Calculated properties

Crystal & Symmetry & Theory & Remark & Result & measured \\
\hline
NaCaP & No. 216 & the RPA on formation and cohesion (on r2SCAN's orbitals) & - & formation energy E_f at the RPA level -0.96 eV/atom; RPA cohesive energy 2.93 eV/atom & - \\
ZnSiN₂ & No. 122 & the RPA on formation and cohesion (on r2SCAN's orbitals) & - & formation energy E_f at the RPA level -0.92 eV/atom; RPA cohesive energy 4.70 eV/atom & - \\
NaSb & No. 14 & the RPA on formation and cohesion (on r2SCAN's orbitals) & - & formation energy E_f at the RPA level -0.44 eV/atom; RPA cohesive energy 2.31 eV/atom & formation enthalpy -66.2 kJ/mol (at 298 K) \\
half-Heusler PrPtBi & - & the RPA on formation and cohesion (on r2SCAN's orbitals) & - & formation energy E_f at the RPA level -1.06 eV/atom & - \\
chalcopyrite BeSiAs₂ & - & the RPA on formation and cohesion (on r2SCAN's orbitals) & - & formation energy E_f at the RPA level -0.32 eV/atom & - \\
trogtalite (CoSe₂) & - & the RPA on formation and cohesion (on r2SCAN's orbitals) & from ferromagnetic hcp Co & formation energy E_f at the RPA level -0.31 eV/atom & formation enthalpy -0.32 eV/atom (298.15 K, from cell measurements at 343 to 431 K, electrochemical cell) \\